Task: estimate the r2SCAN+rVV10 result for Ge₂₀Te₅₀Se₂₅S₅ glass (remark: a learned potential made the glass).
Answer: constant-volume specific heat (harmonic approximation, 100 K) 0.187 J g⁻¹ K⁻¹, constant-volume specific heat (harmonic approximation, 150 K) 0.214 J g⁻¹ K⁻¹, constant-volume specific heat (harmonic approximation, 200 K) 0.228 J g⁻¹ K⁻¹, constant-volume specific heat (harmonic approximation, 250 K) 0.235 J g⁻¹ K⁻¹, constant-volume specific heat (harmonic approximation, 300 K) 0.240 J g⁻¹ K⁻¹ and constant-volume specific heat (harmonic approximation, 400 K) 0.244 J g⁻¹ K⁻¹

Q: What does r²SCAN give for intermetallic La₁₂Co₆Sn (#204)?
A: The mean net atomic charge of La from Bader analysis is 0.88 e, the mean net atomic charge of Co from Bader analysis is -1.34 e and the mean net atomic charge of Sn from Bader analysis is -1.90 e.

Q: What does r²SCAN give for intermetallic Nb₄Pd (#12)?
A: The enthalpy of formation is -0.09 eV/atom.

Task: estimate the r2SCAN+rVV10 result for Cs₃Y₂ScSe₆ (cesium yttrium scandium selenide) (#12).
Answer: nearest-neighbour Sc–Se distance 2.76 Å, nearest-neighbour Y–Se distance 2.87 Å and nearest-neighbour Cs–Se distance 3.52 Å

Q: What does HSE06 give for SnGe₄O₉ (#5)?
A: The theoretical minimum direct band gap is 4.79 eV.

Task: estimate the r²SCAN result for intermetallic Ti₃Zn₄Al₂ (#12).
Answer: titanium 3d density of states at the Fermi energy per eV per titanium atom 1.31, zinc 3d density of states at the Fermi energy per eV per zinc atom 0.018 and aluminum 3p density of states at the Fermi energy per eV per aluminum atom 0.13

Task: estimate the r2SCAN+rVV10 result for C15H16N2O3S (P-1).
Answer: sulfur electric field gradient (Vzz) 3.21 ×10²¹ V/m², asymmetry parameter η of the S EFG tensor 0.41, magnitude of the S quadrupole coupling constant 5.38 MHz and highest nuclear quadrupole resonance frequency of sulfur 2.77 MHz

Task: estimate the HSE06 result for barium tellurate (BaTeO₄) (#14).
Answer: theoretical minimum direct band gap 4.23 eV, theoretical energy gap including spin-orbit interaction 4.23 eV and theoretical Eg^dir (with SOC) 4.23 eV

Task: estimate the r²SCAN result for TlGdW2O8 (C2/c).
Answer: mean net atomic charge of Tl from Bader analysis 0.85 e, mean net atomic charge of Gd from Bader analysis 2.27 e, mean net atomic charge of W from Bader analysis 3.07 e and mean net atomic charge of O from Bader analysis -1.16 e

Q: What does r2SCAN+U+rVV10 give for CsCaMnCl₆ (cesium calcium manganese chloride) (#5)?
A: The DOS effective mass md* of the conduction band is 8.0 mₑ, the Nc at room temperature is 5.7e+20 cm^-3, the spacing of the two lowest conduction bands in the spin channel of the CBM is 4.62 eV, the separation between the spin-up and spin-down conduction band minima is 2.59 eV, the hole effective mass is 19 mₑ and the hole density-of-states effective mass is 8.7 mₑ.

Q: What does rSCAN give for CuAgZnSnS4 (I-4)?
A: The theoretical E_gap is 0.32 eV.
When CuAgZnSnS4 (I-4) is measured, the band gap is 1.57 eV (film, reflectance).

Q: What does r²SCAN give for V6InSn (Pm-3)?
A: The enthalpy of formation is -0.07 eV/atom.

Q: What does r2SCAN+U shifted to the HSE06 gap give for Ba₂Fe₂AlF₁₁ (barium iron aluminum fluoride) (#145)?
A: The long-wavelength index of refraction is 1.52, the optical dielectric constant is 2.32, the RI at 589 nm is 1.53, the double refraction at long wavelengths is 0.007, the birefringence at 589 nm is 0.007 and the Abbe no. is 79.

Task: estimate the vdW-DF3-opt2 result for calcium imide (CaNH) (#160).
Answer: volume 11.1 A^3/atom

Q: What does r²SCAN give for intermetallic IrAu₂Sn₆ (#71)?
A: The unscreened Drude plasma frequency ħω_p is 5.47 eV, the minimum unscreened plasma energy over polarizations is 5.21 eV, the first (lowest) plasmon energy is 13.84 eV, the −Re(ε)/Im(ε) at a wavelength of 633 nm is 0.50, the absorptance averaged over the solar spectrum in the opaque limit is 34 % and the visible light transmittance of a 10 nm film is 20 %.

Task: estimate the r²SCAN result for intermetallic Ba₃InSn₈ (#156).
Answer: unscreened Drude plasma frequency ħω_p 2.39 eV, minimum unscreened plasma energy over polarizations 2.29 eV, first (lowest) plasmon energy 11.36 eV, −Re(ε)/Im(ε) at a wavelength of 633 nm 0.53, absorptance averaged over the solar spectrum in the opaque limit 30 % and visible light transmittance of a 10 nm film 18 %

Task: estimate the r²SCAN result for a N-on-P substitution in a sheet of P₂WO₈ (1 in 6).
Answer: a-axis length 5.100 Å, height difference Δz between the highest and lowest atoms 6.454 Å, average distance from the dopant site to its 4 nearest neighbors 1.399 Å and relative variation of the area per atom -1.414 %

Task: estimate the r2SCAN+rVV10 result for Cd₂Al₂Se₅ (cadmium aluminum selenide) (#4).
Answer: enthalpy of formation -0.90 eV/atom

Task: estimate the SevenNet-0 (machine-learned potential) result for intermetallic Cu₆InSn (#187) (1 + 1 superlattice).
Answer: volume 14.4 A^3/atom

Task: estimate the r²SCAN result for the (11-20) surface of U2PdGa3 (P63/mmc).
Answer: workfunction 4.10 eV

Task: estimate the r²SCAN result for intermetallic LaMg₄Ru (#51).
Answer: interband contribution to ε2 at 0.5 eV 71, interband contribution to ε2 at 0.75 eV 49, interband contribution to ε2 at 1 eV 32, interband contribution to ε2 at 1.25 eV 26, interband contribution to ε2 at 1.5 eV 23 and interband contribution to ε2 at 2 eV 16

Q: What does SevenNet-0 (machine-learned potential) give for a Si-on-As substitution (next to 6 Nb) in TaNbCAs (#187) (1 in 8)?
A: The substitutional energy is 0.34 eV.

Q: What does r2SCAN+rVV10 give for a random solid solution of InₓMo₁₋ₓP (x = 0.938) (#216)?
A: The enthalpy of formation is -0.29 eV/atom.

Q: What does r2SCAN+rVV10 give for Na2CeSnBr8 (P2/m)?
A: The total magnetic moment per atom is 0.07 μB/atom.

Q: What does r²SCAN give for Rh2O3(II)-type alumina?
A: The rms vibrational amplitude of aluminum along a single axis at T = 0 K is 0.042 Å and the rms vibrational amplitude of oxygen along a single axis at T = 0 K is 0.047 Å.

Q: What does GGA-PBEsol give for CdHfN₂ (cadmium hafnium nitride) (#166) (-1.6% biaxial strain in the (0001) plane) (remark: doubtful: two programs disagree under PBEsol)?
A: The static dielectric constant κ is 56.0.

Task: estimate the r2SCAN with HSE06 band edges result for the Cd vacancy in Ag₂CdZn₃Ga₂S₈ (#1) (remark: further charges may be stable).
Answer: full width at half maximum of the emission band at room temperature for electron capture at charge -1 0.29 eV

Q: What does r²SCAN give for Y₆Al₂CO (#225)?
A: The optical dielectric constant (real part, 633 nm) is 6.6 and the ε2 at 633 nm is 27.

Task: estimate the r²SCAN result for the (22-1) surface of KYW2O8 (C2/c) (ending in O over KWO).
Answer: theoretical band gap at the surface 3.88 eV

Task: estimate the MACE-MPA-0 (machine-learned potential) result for intermetallic V₂W₅ (#12).
Answer: enthalpy of formation -0.09 eV/atom

Task: estimate the GGA-PBEsol result for Ba₂BN₂Cl (#166) (remark: without LO-TO splitting).
Answer: ω_max(Γ) 1720 cm⁻¹

Task: estimate the r²SCAN result for CdGePAs (#9).
Answer: theoretical lowest direct bandgap 0.652 eV